Q: What does DFT (r2SCAN) give for AgPd2Ca2 (Immm)?
A: The phonon energy at 50% accumulation of the 77 K electrical resistivity is 8.6 meV.

Q: What does r2SCAN+rVV10 with HSE06 band edges give for Sb vacancy in Tl3SbS3 (R3m) (in the growth that favours it most) (remark: further charges may be stable)?
A: The formation energy in the +3 charge state with the Fermi level at the valence band maximum is 0.43 eV, the formation energy in the +2 charge state with the Fermi level at the valence band maximum is -0.12 eV, the formation energy in the +1 charge state with the Fermi level at the valence band maximum is 0.14 eV, the formation energy in the -1 charge state with the Fermi level at the valence band maximum is 2.07 eV, the formation energy in the -2 charge state with the Fermi level at the valence band maximum is 3.83 eV and the formation energy in the -3 charge state with the Fermi level at the valence band maximum is 4.70 eV.

Q: What does DFT (r2SCAN) give for CuSrP (P63/mmc)?
A: The mean net atomic charge of Sr from Bader analysis is 1.42 e, the mean net atomic charge of Cu from Bader analysis is -0.06 e and the mean net atomic charge of P from Bader analysis is -1.35 e.

Q: What does DFT (r2SCAN) give for Pt3SrGe2 (P6/mmm)?
A: The width of the hyperbolic frequency range is 0.00 eV and the mean imaginary part of the interband dielectric function from 800 to 2500 nm is 31.

Q: What does DFT (r2SCAN) give for ErScB2O6 (R-3)?
A: The lattice contribution to the thermal conductivity along a at 300 K (Boltzmann transport, r2SCAN functional) is 8.56 W/(m·K), the b-axis lattice thermal conductivity at 300 K from the Boltzmann transport equation with r2SCAN is 8.56 W/(m·K), the κL along c at 300 K (r2SCAN-BTE) is 7.27 W/(m·K), the phonon MFP at 50% of cumulative κL at 300 K from the Boltzmann transport equation with r2SCAN is 56.7 nm, the isotopically pure average lattice thermal conductivity at 300 K (r2SCAN, BTE) is 8.27 W/(m·K) and the four-phonon contribution to the total scattering rate of heat-carrying phonons at 300 K (BTE, r2SCAN) is 4.5 %.

Task: estimate the rev-vdW-DF2 result for cementite (Fe3C) (Pnma).
Answer: μ_spin(Fe) 1.80 μ_B

Task: estimate the DFT (r2SCAN) result for Sn2CaSr (P4/mmm).
Answer: perceptual lightness L* 78, a* 5, b* value 14 and CIE 1976 a,b chroma 14

Q: What does r2SCAN+rVV10 give for the 99Ru Mössbauer spectrum of Cs3Ru2Cl9 (P63/mmc)?
A: The δ(Ru) relative to metallic Ru is -0.60 mm/s, the Mössbauer quadrupole coupling of ruthenium is 1.36 mm/s, the principal component of the electric field gradient at the ruthenium site is 17.6 ×10²¹ V/m² and the ηQ(Ru) is 0.00.

As measured, Ga2Te5 (I4/m) has a smallest direct gap of 1.36 eV (film, optical absorption corrected for scattering).
Q: What does DFT-PBEsol give for the point defect Rh_Ga in Ga2Te5 (I4/m) (1 in 8) (remark: doubtful: this method may have relaxed the cell to another structure than the given one)?
A: The calculated max. energy gap near EF is 0.319 eV and the calculated occupied-unoccupied gap is 0.319 eV.

Q: What does r2SCAN+rVV10 give for the 2D heterostructure tungsten sulfoselenide/germanium selenide?
A: The binding energy between the layers is 19.6 meV/Å^2, the interlayer separation is 3.28 Å and the potential step due to the interface dipole is 0.0204 eV.

Q: What does DFT (r2SCAN) give for Ir2La2Ca3 (C2/m)?
A: The N_3d(EF) of Ca in states/(eV·Ca atom) is 0.26, the N_5d(EF) of La in states/(eV·La atom) is 0.51, the N_4f(EF) of La in states/(eV·La atom) is 0.033 and the N_5d(EF) of Ir in states/(eV·Ir atom) is 0.12.

Task: estimate the r2SCAN+U result for PdNi2F6 (P42/mnm).
Answer: largest altermagnetic band splitting 0.21 eV, average AM spin splitting 0.049 eV and stabilization energy of the best altermagnetic state over the best non-altermagnetic state 4.3 meV per magnetic atom